Calculated properties

Q: What does r²SCAN give for Yb2B3 (space group Cmcm) (no spin)?
A: The density is 8.95 g/cm³, the cohesive energy is 4.92 eV/atom and the states at Fermi level is 1.028 per eV per atom.

Q: What does r2SCAN+D3(BJ) give for a sheet of NbWSe4 (space group Cm) (1 layer)?
A: The cleavage energy is 0.49 J/m2.

Q: What does r²SCAN give for cubic OsLaSi (space group P213)?
A: The density is 8.91 g/cm³, the energy above competing phases is 163 meV/atom, the cohesive energy is 6.12 eV/atom and the states at Fermi level is 0.93 per eV per atom.

Q: What does r²SCAN give for rhombohedral Lu4Ba3O9 (space group R3)?
A: The electronic permittivity by r2SCAN is 4.00.

Q: What does r²SCAN give for cubic NiCaF3 (space group Pm-3m)?
A: The net magnetic moment is 0.26 μB/atom.

Q: What does optB86b-vdW give for Si(BO3)Cl (space group R3)?
A: The calculated excess of a free layer's least direct gap over its band gap is 0.00 eV, the depth of a free layer's highest filled level below the vacuum's is 8.07 eV, the step in the vacuum level across a free layer is 0.45 eV, the calculated excess of a free layer's band gap over the crystal's is 0.28 eV and the net moment of a free layer is 0 μB per nm².

Q: What does optB88-vdW give for cubic Al2PdLi (space group Fm-3m)?
A: The density of states within about 0.2 eV of the Fermi level is 0.226 states/eV per atom and the mean Fermi velocity is 10.87 10⁵ m/s.

Task: estimate the PET-OMAD-S (machine-learned potential) result for rutile GeO2 (space group P42/mnm) (+4.5% biaxial strain in the (100) plane).
Answer: volume 9.8 Å³/atom
Measurements on unstrained GeO2 (P42/mnm) find a volume of 9.26 Å³/atom (diffraction).